First-principles data

## CdZnSe2 (P-4m2)
GW (G0W0 from PBE) results
computed lowest direct bandgap: 1.571 eV
experimental value: CdZnSe2 (alloy, F-43m): band gap 2.1 eV (experimental value quoted from Adachi's 2009 compilation)

## SnS, doped with 10^18.75 cm⁻³ Tl, grown at 300 °C with anion share 1
HSE (33% exact exchange) defect energies in mass action results
log10 of the hole concentration in cm⁻³: 18.75
decimal logarithm of the compensation charge density in cm⁻³: 13.49
log₁₀ of the solute saturation concentration in cm⁻³: 18.93
supersaturation expressed as a chemical potential difference: -0.0407 eV